rock-salt RbCl: calculated and measured properties

### Heat capacity at 300 K
| source | value | notes |
|---|---|---|
| DFT (PBEsol) | 51.7 J/(K mol RbCl) | calculated |
| PBEsol, quasi-harmonic to first order, at constant pressure | 51.8 J/(K mol RbCl) | calculated |
| DFT (r2SCAN) | 51.18 J/(K mol RbCl) | calculated |
| PET-OMAD-S (machine-learned potential) | 51.62 J/(K mol RbCl) | calculated |
| DFT (PBE) | 52.16 J/(K mol RbCl) | calculated |
| DFT-LDA | 50.6 J/(K mol RbCl) | calculated |
| expt. | 51.21 J/(mol K) | heat capacity, rock-salt, 298 K |
| expt. | 51.2 J/(mol K) | heat capacity, 298 K |
| expt. | 12.3 cal/(mol K) | heat capacity, 298 K |

### C44
| source | value | notes |
|---|---|---|
| DFT (PBEsol) | 5.07 GPa | calculated |
| PBE+D3(BJ) | 4.56 GPa | calculated |
| SevenNet-0 (machine-learned potential) | 5.45 GPa | calculated |
| PBE0 | 5.3 GPa | calculated |
| DFT (PBE) | 5.25 GPa | calculated |
| B3LYP | 5.6 GPa | calculated |
| DFT (r2SCAN) | 4.74 GPa | calculated |
| rVV10 | 4.4 GPa | calculated |
| DFT-LDA | 4.81 GPa | calculated |
| r²SCAN0 | 4.9 GPa | calculated |
| rev-vdW-DF2 | 4.6 GPa | calculated |
| AM05 | 5.4 GPa | calculated |
| hybrid DFT (HSE06) | 5.4 GPa | calculated |
| vdW-DF3-opt2 | 4.6 GPa | calculated |
| expt. | 4.68 GPa | cubic, single crystal, 300 K |

### Density
| source | value | notes |
|---|---|---|
| hybrid DFT (HSE06) | 2.72 g/cm³ | calculated |
| DFT (PBEsol) | 2.867 g/cm³ | calculated |
| DFT (r2SCAN) | 2.779 g/cm³ | calculated |
| r²SCAN+rVV10 | 2.86 g/cm³ | calculated |
| DFT (PBE) | 2.671 g/cm³ | calculated |
| expt. | 2.76 g/cm³ | cubic, 298 K |
| expt. | 2.803 g/cm³ | rock-salt |

### Debye temperature
| source | value | notes |
|---|---|---|
| HSEsol | 176 K | calculated |
| optB88-vdW | 165 K | calculated |
| DFT (r2SCAN) | 174.1 K | calculated |
| DFT (PBE) | 167.7 K | calculated |
| hybrid DFT (HSE06) | 171 K | calculated |
| vdW-DF3-opt2 | 167 K | calculated |
| DFT-LDA | 185.4 K | calculated |
| PET-OMat-S (machine-learned potential) | 167.7 K | calculated |
| MS2 | 169 K | calculated |
| DFT (PBEsol) | 173.7 K | calculated |
| BLYP | 163 K | calculated |
| rVV10 | 166 K | calculated |
| rev-vdW-DF2 | 166 K | calculated |
| PBE0 | 171 K | calculated |
| expt. | 165 K | calorimetric, limit T to 0 K |

### C12
| source | value | notes |
|---|---|---|
| vdW-DF3-opt2 | 4.3 GPa | calculated |
| PBE0 | 5.5 GPa | calculated |
| PBE+D3(BJ) | 4.59 GPa | calculated |
| hybrid DFT (HSE06) | 5.6 GPa | calculated |
| optB86b-vdW | 4.2 GPa | calculated |
| rVV10 | 4.8 GPa | calculated |
| DFT (r2SCAN) | 4.97 GPa | calculated |
| BLYP | 5.2 GPa | calculated |
| revTPSS | 5.1 GPa | calculated |
| DFT (PBEsol) | 5.4 GPa | calculated |
| DFT (PBE) | 5.42 GPa | calculated |
| SevenNet-0 (machine-learned potential) | 5.24 GPa | calculated |
| DFT-LDA | 5.97 GPa | calculated |
| r²SCANh | 5 GPa | calculated |
| expt. | 6.3 GPa | rocksalt |
| expt. | 6.12 GPa | cubic, single crystal, 300 K |
| expt. | 6.47 GPa | - |
| expt. | 6.09 GPa | single crystal, 259 K |

### Young's modulus
| source | value | notes |
|---|---|---|
| BEEF-vdW | 19.4 GPa | calculated |
| vdW-DF3-opt2 | 22.8 GPa | calculated |
| revPBE+D3 | 18.6 GPa | calculated |
| B3LYP | 20 GPa | calculated |
| DFT (PBEsol) | 21.59 GPa | calculated |
| DFT (PBE) | 19.51 GPa | calculated |
| hybrid DFT (HSE06) | 20.5 GPa | calculated |
| PET-OMat-S (machine-learned potential) | 19.53 GPa | calculated |
| DFT-LDA | 25.5 GPa | calculated |
| r²SCANh | 21.6 GPa | calculated |
| PBE0 | 20.5 GPa | calculated |
| vdW-DF2 | 22.1 GPa | calculated |
| revTPSS | 19.2 GPa | calculated |
| PBE+D3 | 18.21 GPa | calculated |
| expt. | 19.73 GPa | NaCl structure, polycrystal, 298 K, Voigt-Reuss-Hill average of single-crystal constants, from single-crystal elastic constants |
| expt. | 19 GPa | polycrystal, 298 K |